First-principles data

Q: What does PBE give for rhombohedral NaLiTa<sub>2</sub>O<sub>6</sub> in R3?
A: The hole mass (harmonic mean over directions) is 2.425 m_e.

Q: What does HSE06 give for tetragonal ordered In<sub>0.5</sub>Al<sub>0.5</sub>P in P-4m2 (ε_[110] = +0.8%, uniaxial)?
A: The computed smallest direct gap is 2.511 eV.
In experiments on In0.5Al0.5P (zincblende random alloy, F-43m), the smallest direct gap is 2.6 eV (film, low-temperature optical absorption).

Q: What does HSE06 give for cubic Rb<sub>3</sub>Ag<sub>3</sub>Sn<sub>14</sub>Sb<sub>6</sub> in Pm-3?
A: The computed least direct gap is 0.18 eV.

Q: What does r²SCAN give for triclinic NaRuO<sub>2</sub> in P-1 (without spin polarization)?
A: The density is 6.10 g/cm³ and the cohesive energy is 4.60 eV/atom.

Task: estimate the r²SCAN result for ScGaN2 in R-3m.
Answer: computed band gap 1.86 eV

Task: estimate the r²SCAN result for tetragonal HfHO in P4/nmm.
Answer: volume 9.0 Å³/atom

Q: What does HSE06 give for LiFeF4 in Pbcn?
A: The net moment is 0.00 μB/atom.

Task: estimate the r²SCAN, of the electrons alone, at long wavelengths result for orthorhombic ScOF in Pmmn.
Answer: birefringence 0.271 and refractive index 1.864

Task: estimate the PET-OMAD, anharmonic (SCPH) (on a structure that the potential relaxed and DFT didn't) result for ZrAu2Zn in Fm-3m (temperature: 300).
Answer: lowest static frequency in the superlattice at 300 K by SCPH in a learned potential 12 cm⁻¹, static frequency of the softest mode that doubles the cell at 300 K by SCPH in a learned potential 12 cm⁻¹, anharmonicity σ at 300 K by SCPH in a learned potential 0.33, vibrational free energy at 300 K by SCPH in a learned potential -63.8 meV per atom and temperature from which it is stable by SCPH in a learned potential 160 K

Task: estimate the r²SCAN result for monoclinic Pb<sub>2</sub>Pt<sub>3</sub>O<sub>8</sub> in C2/m.
Answer: computed least direct gap 1.49 eV

Q: What does PBE give for Mg2Ir5SiB2 in P4/mbm?
A: The density is 13.68 g/cm³, the energy above competing phases is -99 meV/atom, the cohesive energy is 6.26 eV/atom and the states at Fermi level is 0.12 per eV per atom.

Q: What does r²SCAN+rVV10 give for tetragonal U<sub>2</sub>CoBiSb<sub>3</sub> in P-4m2?
A: The energy of formation is -0.44 eV/atom.

Q: What does PBE give for cubic Ti<sub>2</sub>VAl in Fm-3m?
A: The largest atomic moment is 1.20 μB, the magnetisation is 0.25 T, the size of the spin polarisation at Fermi level is 54 % and the lead of parallel spins over the best other order is 55 meV per magnetic atom.

Task: estimate the PET-MAD, on a structure that it relaxed and DFT didn't result for the (01-11) trigonal Pd<sub>2</sub>Ga<sub>3</sub> surface in P-3m1.
Answer: adsorption energy of C by a learned potential, which relaxed the structure 3.80 eV, adsorption energy of CH3 by a learned potential, which relaxed the structure 0.41 eV and adsorption energy of C less that of CH3 by a learned potential, which relaxed the structure 3.39 eV

Task: estimate the r²SCAN result for rhombohedral Ba<sub>8</sub>Pt<sub>3</sub> in R-3.
Answer: share of sunlight that a flat surface absorbs 52 %, transmittance of daylight through a film 200 nm thick 0.0 %, reflectance at 633 nm 45 %, plasmonic quality −ε1/ε2 at 633 nm 0.28 and contrast of the reflectance between polarisations at 633 nm 12 points

Task: estimate the HSE06 result for monoclinic SnGeS<sub>3</sub> in P2<sub>1</sub>/c.
Answer: computed band gap 2.10 eV
Experiment gives it a band gap of 2.23 eV.

Task: estimate the r²SCAN result for tetragonal ordered W<sub>0.75</sub>Mo<sub>0.25</sub> in P4/mmm.
Answer: resistivity from phonons at 300 K (in the basal plane) 5.454 μΩ cm, resistivity from phonons at 300 K (along c) 5.444 μΩ cm, electron-phonon coupling constant λ 0.297 and electrons' mean free path at 300 K 16.44 nm

Q: What does r²SCAN give for rhombohedral Ti<sub>2</sub>Cu<sub>4</sub>Al in R-3m?
A: The volume is 13.3 Å³/atom.

Task: estimate the r²SCAN+rVV10 result for Cs2CaScBr6 in P-6m2.
Answer: density 4.04 g/cm³, energy above competing phases 18 meV/atom and cohesive energy 3.77 eV/atom

Task: estimate the rev-vdW-DF2 result for cotunnite-type SnCl<sub>2</sub> in Pnma.
Answer: volume 26.8 Å³/atom
In the lab, it shows a volume of 26.49 Å³/atom (diffraction).

Task: estimate the r²SCAN result for orthorhombic ScTaPb<sub>2</sub> in Amm2.
Answer: density of states within about 0.4 eV of the Fermi level 0.646 states/eV per atom

Task: estimate the HSE06 result for TiSi2C3 in P3m1.
Answer: computed smallest direct gap 2.109 eV

Q: What does PBE+D3(BJ) give for a nanosheet of rhombohedral InS in R3m (1 layer thick)?
A: The cleavage energy is 0.30 J/m2.

Q: What does r²SCAN give for Be10Al2C5N2 in R-3m (no spin)?
A: The density is 2.69 g/cm³ and the cohesive energy is 5.39 eV/atom.